Experimental results

| composition | unit cell volume, measured |
|---|---|
| PrLuSe3 (Cmcm, Z = 4, single crystal, 193 K, single-crystal X-ray diffraction) | 513.5 Å³, or 25.67 Å³ per atom |
| Mo5Si3 (D8_8, P63/mcm, 16 atoms per cell) | 229.6 Å³, or 14.35 Å³ per atom |
| Ba2PCl (R-3m, hexagonal axes, Z = 3, diffraction) | 421.8 Å³, or 35.15 Å³ per atom |
| BaO (NaCl type, Fm-3m, 8 atoms per cell) | 170 Å³, or 21.25 Å³ per atom |
| NiCr2O4 (spinel, Fd-3m, 56 atoms per cell) | 572.8 Å³, or 10.23 Å³ per atom |
| La3F2Se2NbO4 (orthorhombic La3F2Se2NbO4 type, Pnma, Z = 4, Pnma setting, X-ray diffraction) | 815.9 Å³, or 17.00 Å³ per atom |
| CaZn2P2 (trigonal P-3m1 Zintl phase, P-3m1, Z = 1, powder X-ray diffraction refinement) | 96.53 Å³, or 19.31 Å³ per atom |
| Th3N4 (R-3m, hexagonal axes, 21 atoms per cell, diffraction) | 355.7 Å³, or 16.94 Å³ per atom |
| Mg12Pr (β, tetragonal, I4/mmm, 26 atoms per cell, precipitate in aged Mg-Pr alloy) | 639.4 Å³, or 24.59 Å³ per atom |
| PbS (Fm-3m, 8 atoms per cell, single crystal, 300 K) | 208.5 Å³, or 26.07 Å³ per atom |
| ZnCl2 (P42/nmc, 6 atoms per cell, X-ray diffraction) | 146.1 Å³, or 24.35 Å³ per atom |
| CrN (Pnma, 8 atoms per cell, diffraction) | 70.54 Å³, or 8.82 Å³ per atom |
| Ni3Sn (DO19, P63/mmc, Z = 2) | 102.8 Å³, or 12.84 Å³ per atom |
| PbTe (Fm-3m, Z = 4, 300 K) | 268.8 Å³, or 33.60 Å³ per atom |
| EuZnB5O10 (P21/c, 68 atoms per cell, 293 K, diffraction) | 614.7 Å³, or 9.04 Å³ per atom |
| Fe4O5 (Cmcm, Z = 4, diffraction) | 357.9 Å³, or 9.94 Å³ per atom |